Calculations on hexagonal SrGa₂ (strontium digallide) in P6/mmm with GGA-PBEsol yield an elastic constant C13 of 21.82 GPa, an elastic constant C33 of 66.56 GPa, an elastic constant C44 of 29.29 GPa, a Poisson's ratio (Hill average) of 0.206, a longitudinal speed of sound in a polycrystal of 4.292 km/s and a transverse speed of sound in a polycrystal of 2.613 km/s. Calculations on rhombohedral ordered Ga₀.₅Al₀.₅N in R3m (+1.6% isotropic strain within the (0001) plane) with GGA-PBEsol yield an elastic constant C13 of 74.31 GPa, an elastic constant C33 of 384.3 GPa, an elastic constant C44 of 97.42 GPa, an energy relative to the unstrained cell of 7.580 meV/atom, a mean in-plane stress, positive in tension of 7.048 GPa and a Poisson's ratio (Hill average) of 0.240. Calculations on tetragonal VTiC₂ in P4/mmm with r²SCAN yield an elastic constant C13 of 130.0 GPa, an elastic constant C33 of 620.7 GPa, an elastic constant C44 of 208.7 GPa, a Drude plasma energy (mean over directions) of 5.160 eV, a Drude plasma energy (in the basal plane) of 4.819 eV and a Drude plasma energy (along c) of 5.781 eV. With GGA-PBE, we obtain for trigonal ordered ZnS₀.₂₅Se₀.₅Te₀.₂₅ in P3m1 an elastic constant C13 of 30.41 GPa, an elastic constant C33 of 108.0 GPa, an elastic constant C44 of 21.50 GPa, a Poisson's ratio (Hill average) of 0.295, a longitudinal speed of sound in a polycrystal of 4.217 km/s and a transverse speed of sound in a polycrystal of 2.273 km/s. Calculations on L10 TiGa in P4/mmm with r²SCAN yield an elastic constant C13 of 91.16 GPa, an elastic constant C33 of 204.8 GPa, an elastic constant C44 of 116.7 GPa, a Drude plasma energy (mean over directions) of 5.073 eV, a Drude plasma energy (in the basal plane) of 5.354 eV and a Drude plasma energy (along c) of 4.458 eV. With r²SCAN, we obtain for tetragonal HfTiCAs in P4/mmm an elastic constant C13 of 55.01 GPa, an elastic constant C33 of 442.4 GPa, an elastic constant C44 of 81.12 GPa, a Poisson's ratio (Hill average) of 0.227, a longitudinal speed of sound in a polycrystal of 6.011 km/s and a transverse speed of sound in a polycrystal of 3.572 km/s. With GGA-PBEsol, we obtain for GeSiC2 in P-4m2 an elastic constant C13 of 127.4 GPa, an elastic constant C33 of 351.1 GPa, an elastic constant C44 of 213.2 GPa, a Poisson's ratio (Hill average) of 0.178, a Vickers hardness (empirical estimate) of 25.26 GPa and a longitudinal speed of sound in a polycrystal of 9.560 km/s. With PBE+D3(BJ), we obtain for 2H-SnS2 in P-3m1 (-2% biaxial strain in the (0001) plane) an elastic constant C13 of 14.30 GPa, an elastic constant C33 of 33.16 GPa, an elastic constant C44 of 9.64 GPa, an energy relative to the unstrained cell of 9.113 meV/atom, a mean in-plane stress, positive in tension of -3.218 GPa and a Poisson's ratio (Hill average) of 0.252. Measurements on unstrained SnS2 (2H (also labelled 1T), trigonal berndtite, P-3m1) find a C33 of 39 GPa (single crystal, 295 K, rho*v_L^2 from time-domain Brillouin scattering velocity). With r²SCAN, we obtain for trigonal WHfC in P3m1 an elastic constant C13 of 137.5 GPa, an elastic constant C33 of 491.3 GPa, an elastic constant C44 of 121.4 GPa, a Drude plasma energy (mean over directions) of 1.519 eV, a Drude plasma energy (in the basal plane) of 1.510 eV and a Drude plasma energy (along c) of 1.537 eV. Calculations on tetragonal Al₂IrTi in I-4m2 with GGA-PBEsol yield an elastic constant C13 of 142.4 GPa, an elastic constant C33 of 238.4 GPa, an elastic constant C44 of 86.69 GPa, a Drude plasma energy (mean over directions) of 4.312 eV, a Drude plasma energy (in the basal plane) of 3.090 eV and a Drude plasma energy (along c) of 6.056 eV. With GGA-PBEsol, we obtain for trigonal SnGaSrH in P3m1 an elastic constant C13 of 20.33 GPa, an elastic constant C33 of 54.20 GPa, an elastic constant C44 of 32.73 GPa, a Poisson's ratio (Hill average) of 0.196, a longitudinal speed of sound in a polycrystal of 4.068 km/s and a transverse speed of sound in a polycrystal of 2.502 km/s. Calculations on omega-titanium with AM05 yield an elastic constant C13 of 55.33 GPa, an elastic constant C33 of 261.3 GPa, an elastic constant C44 of 57.01 GPa, a Poisson's ratio (Hill average) of 0.266, a longitudinal speed of sound in a polycrystal of 6.507 km/s and a transverse speed of sound in a polycrystal of 3.673 km/s. In the lab, Ti (P6/mmm) shows a C13 of 60.8 GPa (300 K, measured polycrystal stiffness), a C33 of 228.4 GPa (300 K, measured polycrystal stiffness) and a C44 of 70.5 GPa (300 K, measured polycrystal stiffness). In the lab, Ti (P63/mmc) shows a Poisson's ratio of 0.34 (>99% pure), a longitudinal speed of sound of 6130 m/s (293 K) and a transverse speed of sound of 3.12 km/s (at room temperature). With GGA-PBEsol, we obtain for HfZrCSi in P4/mmm an elastic constant C13 of 59.26 GPa, an elastic constant C33 of 356.4 GPa, an elastic constant C44 of 66.34 GPa, a Poisson's ratio (Hill average) of 0.253, a longitudinal speed of sound in a polycrystal of 5.920 km/s and a transverse speed of sound in a polycrystal of 3.405 km/s. With GGA-PBEsol, we obtain for trigonal NbAlC₂ in P3m1 an elastic constant C13 of 130.1 GPa, an elastic constant C33 of 238.6 GPa, an elastic constant C44 of 103.6 GPa, a Drude plasma energy (mean over directions) of 2.597 eV, a Drude plasma energy (in the basal plane) of 2.605 eV and a Drude plasma energy (along c) of 2.583 eV. Calculations on hexagonal Al₂CuAg in P-6m2 with GGA-PBEsol yield an elastic constant C13 of 77.48 GPa, an elastic constant C33 of 214.0 GPa, an elastic constant C44 of 38.65 GPa, a Poisson's ratio (Hill average) of 0.335, a longitudinal speed of sound in a polycrystal of 5.187 km/s and a transverse speed of sound in a polycrystal of 2.586 km/s. Calculations on tetragonal AlGa₂BN₄ in P-42m with GGA-PBEsol yield an elastic constant C13 of 167.8 GPa, an elastic constant C33 of 333.0 GPa, an elastic constant C44 of 186.9 GPa, a Poisson's ratio (Hill average) of 0.244, a Vickers hardness (empirical estimate) of 21.14 GPa and a longitudinal speed of sound in a polycrystal of 9.046 km/s.